Computed values

[r2SCAN] tetragonal MgRuGe [I4mm, no. 107]: E above hull = 44 meV atom⁻¹, cohesive energy = 4.29 eV per atom, total DOS at the Fermi energy = 0.10 per eV per atom, Sommerfeld parameter γ from the bare DOS at EF = 0.72 mJ/(mol K²), density = 7.22 g/cm^3
[r2SCAN] monoclinic Ge₃Se₄ [C2/m, no. 12]: E above hull = 133 meV atom⁻¹, cohesive energy = 3.25 eV per atom, total DOS at the Fermi energy = 0.33 per eV per atom, Sommerfeld parameter γ from the bare DOS at EF = 5.46 mJ/(mol K²), density = 5.50 g/cm^3
[r2SCAN+rVV10] rhombohedral BaSn₂Sb₂ [R3̄m, no. 166]: E above hull = 106 meV atom⁻¹, cohesive energy = 3.39 eV per atom, total DOS at the Fermi energy = 0.009 per eV per atom, Sommerfeld parameter γ from the bare DOS at EF = 0.10 mJ/(mol K²), density = 5.27 g/cm^3, heat of formation with spin-orbit effects included = -0.436 eV per atom
[PBEsol+DMFT] monoclinic RhNi₅Cu₆ [P2/m, no. 10]: Sommerfeld parameter γ = 70.63 mJ/(mol K²)
[PBEsol+DMFT] tetragonal titanium digermanide (TiGe2) [I4/mmm, no. 139]: Sommerfeld parameter γ = 7.362 mJ/(mol K²)
[r2SCAN] monoclinic Hf₄CuGe₄ [C2/m, no. 12]: E above hull = 19 meV atom⁻¹, cohesive energy = 5.61 eV per atom, total DOS at the Fermi energy = 0.36 per eV per atom, Sommerfeld parameter γ from the bare DOS at EF = 7.65 mJ/(mol K²), density = 11.34 g/cm^3, heat of formation with spin-orbit effects included = -0.626 eV per atom
[r2SCAN] monoclinic Tb₃Pd₇P₄ [C2/m, no. 12]: E above hull = 1 meV atom⁻¹, total DOS at the Fermi energy = 0.54 per eV per atom, Sommerfeld parameter γ from the bare DOS at EF = 17.9 mJ/(mol K²), density = 9.59 g/cm^3
[PBEsol+DMFT] Mn5Co [Cmmm]: Sommerfeld parameter γ = 45.582 mJ/(mol K²)
[r2SCAN] tetragonal TiPd₃Be₂ [P4/mmm, no. 123]: E above hull = 0.0 meV atom⁻¹, cohesive energy = 4.69 eV per atom, total DOS at the Fermi energy = 0.28 per eV per atom, Sommerfeld parameter γ from the bare DOS at EF = 4.02 mJ/(mol K²), density = 8.52 g/cm^3
[r2SCAN] hexagonal diamond silicon (Si): 300 K volume = 20.28 Å³ per atom, density ρ at T = 300 K = 2.30 g/cm^3, static bulk modulus = 97 GPa, incompressibility at 0 K = 95 GPa, incompressibility at 300 K = 95 GPa, constant-pressure heat capacity at 300 K = 19.9 J/(mol K) [experiment: Si (Fd-3m): volume = 20.02 Å³/atom (300 K, diffraction), density = 2.3 g/cm³ (298 K, rounded value); Si (cubic, Fd-3m): heat capacity = 19.7 J/(mol K) (300 K); Si (diamond, Fd-3m): bulk modulus = 98 GPa]
[r2SCAN] hexagonal Sc₄InC₂Sb [P6̄m2, no. 187]: E above hull = 12 meV atom⁻¹, cohesive energy = 5.31 eV per atom, total DOS at the Fermi energy = 0.30 per eV per atom, Sommerfeld parameter γ from the bare DOS at EF = 5.60 mJ/(mol K²), density = 5.00 g/cm^3, heat of formation with spin-orbit effects included = -0.777 eV per atom
[r2SCAN+U] orthorhombic NiIrO₄ [Cmmm, no. 65]: E above hull = 0.0 meV atom⁻¹, total DOS at the Fermi energy = 0.25 per eV per atom, Sommerfeld parameter γ from the bare DOS at EF = 3.54 mJ/(mol K²), density = 8.41 g/cm^3, heat of formation with spin-orbit effects included = -1.025 eV per atom
[r2SCAN] rhombohedral ScHf₄S₈ [R3̄m, no. 166]: E above hull = 0.0 meV atom⁻¹, cohesive energy = 5.96 eV per atom, total DOS at the Fermi energy = 0.30 per eV per atom, Sommerfeld parameter γ from the bare DOS at EF = 9.4 mJ/(mol K²), density = 6.23 g/cm^3, heat of formation with spin-orbit effects included = -1.866 eV per atom
[PBEsol+DMFT] 1T-palladium diselenide (PdSe2): Sommerfeld parameter γ = 2.976 mJ/(mol K²)
[r2SCAN] hexagonal Sr₃RuN₃ [P6₃/m, no. 176]: E above hull = 0.0 meV atom⁻¹, cohesive energy = 4.44 eV per atom, total DOS at the Fermi energy = 0.18 per eV per atom, Sommerfeld parameter γ from the bare DOS at EF = 3.01 mJ/(mol K²), density = 4.88 g/cm^3
[r2SCAN] SrCa2Al6 [P6/mmm]: E above hull = 85 meV atom⁻¹, cohesive energy = 3.31 eV per atom, total DOS at the Fermi energy = 0.46 per eV per atom, Sommerfeld parameter γ from the bare DOS at EF = 9.72 mJ/(mol K²), density = 2.51 g/cm^3
[r2SCAN] Ba3Ag4In4 [Immm]: E above hull = 67 meV atom⁻¹, cohesive energy = 2.85 eV per atom, total DOS at the Fermi energy = 0.71 per eV per atom, Sommerfeld parameter γ from the bare DOS at EF = 18.5 mJ/(mol K²), density = 6.56 g/cm^3
[r2SCAN] cubic Sc₃MgC [Pm3̄m, no. 221]: E above hull = 0.0 meV atom⁻¹, cohesive energy = 4.68 eV per atom, total DOS at the Fermi energy = 0.47 per eV per atom, Sommerfeld parameter γ from the bare DOS at EF = 5.55 mJ/(mol K²), density = 2.91 g/cm^3
[r2SCAN+U] monoclinic MnPO₄·H₂O [C2/c, no. 15]: vibrational entropy at 100 K = 25.2 J/(mol K), vibrational entropy at 200 K = 73.8 J/(mol K), vibrational entropy at 298 K = 118.8 J/(mol K), vibrational entropy at 600 K = 225.0 J/(mol K), vibrational entropy at 1000 K = 320.4 J/(mol K)
[PBEsol+DMFT] tetragonal Pt₅Co₂Sn [I4/mmm, no. 139]: Sommerfeld parameter γ = 171.44 mJ/(mol K²)
[PBEsol+DMFT] orthorhombic NbIrCo₂ [Amm2, no. 38]: Sommerfeld parameter γ = 10.776 mJ/(mol K²)
[PBEsol+DMFT] NiTe [R-3m], +2% uniaxial strain along [1-100], other dimensions held: Sommerfeld parameter γ = 4.094 mJ/(mol K²)
[r2SCAN+rVV10] amorphous Ge₃₃Se₃₂Te₃₅ (remark: a learned potential made the glass): phonon entropy Sph (T = 300 K) = 5.23 k_B per atom, ZPE = 24.1 meV atom⁻¹
[r2SCAN] orthorhombic Sc₆Au₅ [Immm, no. 71]: E above hull = 71 meV atom⁻¹, cohesive energy = 4.50 eV per atom, total DOS at the Fermi energy = 0.74 per eV per atom, Sommerfeld parameter γ from the bare DOS at EF = 19.0 mJ/(mol K²), density = 9.21 g/cm^3, heat of formation with spin-orbit effects included = -0.790 eV per atom